First-principles data

GaF3 (R-3c) | r2SCAN meta-GGA | orientation-averaged linear expansion coefficient α(300 K): 19.1 ×10⁻⁶ K⁻¹ | coefficient of thermal expansion at 300 K in the full quasiharmonic approximation: 21.0 ×10⁻⁶ K⁻¹ | Gruneisen constant at 300 K: 0.67 | rate of pressure rise with temperature at constant volume at 300 K: 1.9 MPa/K | zero-point volume expansion: 1.29 % of volume | average atomic volume at 300 K: 11.79 A^3/atom; vs measured: volume = 11.77 Å³/atom (293 K, diffraction)